Computed values

Q: What does r2SCAN+U give for CaMnTiP₃O₁₂ (#9)?
A: The calculated bandgap energy is 1.0 eV.

Task: estimate the HISS result for the (010) face of Fe₃Si₄ (#12) (d_slab = 9.0 Å) (remark: doubtful).
Answer: electron work function 4.5 eV

Task: estimate the HSE06 + spin-orbit coupling result for electrons as charge carriers in Ca₃SrO₄ (#221).
Answer: 900 K Seebeck coefficient when doped to 1e+18 carriers per cubic centimeter -668 μV K⁻¹, 900 K Seebeck coefficient when doped to 1e+19 carriers per cubic centimeter -470 μV K⁻¹, 900 K Seebeck coefficient when doped to 1e+20 carriers per cubic centimeter -275 μV K⁻¹ and 900 K Seebeck coefficient when doped to 1e+21 carriers per cubic centimeter -106 μV K⁻¹

Task: estimate the r2SCAN result for RuFe₃Zr₂ (#194).
Answer: volume dependence of the magnetic moment, ∂ln m/∂ln V 1.36 and B 152 GPa

Task: estimate the r2SCAN+rVV10 result for the NbN(100) (Fm3̄m)/MgO(100) (Fm3̄m) interface.
Answer: minimum distance across the interface d_min 2.59 Å and potential step due to the interface dipole 0.598 eV

Task: estimate the HSE06 + spin-orbit coupling result for electrons as charge carriers in Ge₃Te₂Se (#156).
Answer: 600 K Seebeck coefficient when doped to 1e+18 carriers per cubic centimeter -502 μV K⁻¹, 600 K Seebeck coefficient when doped to 1e+19 carriers per cubic centimeter -334 μV K⁻¹, 600 K Seebeck coefficient when doped to 1e+20 carriers per cubic centimeter -166 μV K⁻¹ and 600 K Seebeck coefficient when doped to 1e+21 carriers per cubic centimeter -102 μV K⁻¹

Q: What does r2SCAN give for Ta8AsS (P4mm)?
A: The magnetization M is 0.0 μB per atom.

Q: What does r2SCAN with HSE06 band edges give for a Cu-for-Be substitution (CuBe) in BeLiN (#14)?
A: The emission linewidth at 300 K for hole capture by the -1 charge state is 0.58 eV.

Task: estimate the r2SCAN+rVV10 result for CeKSeS (#160).
Answer: average atomic basin volume of potassium from Bader analysis 22.2 Å³, average atomic basin volume of cerium from Bader analysis 20.9 Å³, average atomic basin volume of selenium from Bader analysis 39.0 Å³ and average atomic basin volume of sulfur from Bader analysis 36.4 Å³

Task: estimate the r2SCAN result for CdZn2S3 (Cc).
Answer: maximum thickness-shear-mode (TSM) coupling coefficient k² 1.4 %, maximum e31,f 0.23 C/m² and maximum thin-film energy harvesting figure of merit 0.7 GPa

Experiment gives LiTaO3 (R3c) an electronic permittivity of 4.527 (single crystal, along c, 300 K, polarized infrared reflectivity).
Q: What does r2SCAN give for ferroelectric LiTaO3 (R3c)?
A: The high-frequency dielectric constant ε∞ is 4.62, the lowest zone-center optical phonon frequency is 145 cm⁻¹ and the maximum zone-center phonon frequency with LO-TO splitting is 917 cm⁻¹.

Task: estimate the r2SCAN result for Rh₂Fe₃ (#123).
Answer: closest Fe–Fe contact distance 2.51 Å and first-neighbor distance r(Fe–Rh) 2.57 Å

Task: estimate the r2SCAN+U shifted to the HSE06 gap result for NaCoMnCl6 (C2/c).
Answer: long-wavelength refractive index 1.92, high-frequency dielectric constant ε∞ 3.67, refractive index at 589 nm 2.05, optical birefringence (λ → ∞) 0.276, birefringence at a wavelength of 589 nm 0.555 and direct-transition absorption onset at α = 1 × 10⁴ cm⁻¹ 1.85 eV

Q: What does r2SCAN give for Pt₂Ni₃La (#191)?
A: The real part of the dielectric function at 633 nm is -6.4 and the imaginary permittivity ε″ at 633 nm is 24.

When LiPd (Pm-3m) is measured, the volume is 13.19 Å³/atom (diffraction).
Q: What does r2SCAN give for CsCl-type LiPd (#221)?
A: The cell volume per atom is 13 Å3/atom.

Task: estimate the r2SCAN with HSE06 band edges result for a vacant O site (VO) in Nb₂Li₆O₇ (#2) (Wyckoff site 2i, x = 0.0, y = 0.48, z = 0.23) (remark: further charges may be stable; By its imaginary polar vibration the perfect crystal would distort at 0 K, and these numbers are for the undistorted form).
Answer: (0/2+) thermodynamic transition level above the valence band edge 0.64 eV, (0/2+) thermodynamic transition level below the conduction band edge 0.65 eV, (-/0) thermodynamic transition level above the valence band edge 1.03 eV and (-/0) thermodynamic transition level below the conduction band edge 0.26 eV

Task: estimate the r2SCAN+rVV10 result for RuBrF₄ (#1).
Answer: Curie point 5.8 K, magnetic transition temperature (MFA) 17 K, Curie–Weiss θ -20 K and magnon energy bandwidth 4.4 meV

Q: What does r2SCAN give for Co₃MgB₂ (#191)?
A: The zz component of the Mg electric-field-gradient tensor in its principal axis system is -0.18 ×10²¹ V/m², the electric field gradient asymmetry η at the magnesium nucleus is 0.00, the magnitude of CQ(Mg) is 0.879 MHz, the highest ν_NQR(Mg) is 0.264 MHz, the zz component of the Co electric-field-gradient tensor in its principal axis system is 2.93 ×10²¹ V/m² and the electric field gradient asymmetry η at the cobalt nucleus is 0.23.

Q: What does r2SCAN give for V₈Ta₃Zr (#156)?
A: The wavelength of the reflectance dip is 700 nm and the reflectance at the dip minimum is 61 %.

Task: estimate the PET-MAD-S 1.6 (machine-learned potential) result for Ga₂Se₂S (#8).
Answer: bulk modulus B0 23 GPa

Q: What does r2SCAN give for the Au(4f) photoemission peak of AuV₈ (#139) (reference: gold, in space group 225)?
A: The Fermi-level-referenced binding energy (BE) is 85.20 eV, the XPS binding energy shift is 1.20 eV, the initial-state core-level shift is 1.51 eV and the final-state contribution to the CLS is -0.31 eV.

Q: What does PET-OMAD-S (machine-learned potential) give for Ag₈La₂Ca₂Si₇Ge (#8) (middle dopant pair)?
A: The energy of the pair relative to the two isolated defects is 0.046 eV.

Task: estimate the HSE06 result for Co2FeF8 (Fmm2).
Answer: calculated bandgap energy 2.0 eV

Q: What does r2SCAN give for BaI₂·2H₂O (#15)?
A: The hole eff. mass (c direction) is 0.48 m₀, the b-axis hole mass mh,b is 2.6 m₀ and the mh* (⊥ bc plane) is 46 m₀.